Electron affinity
- cerium: 0.60 eV
- praseodymium: 0.11 eV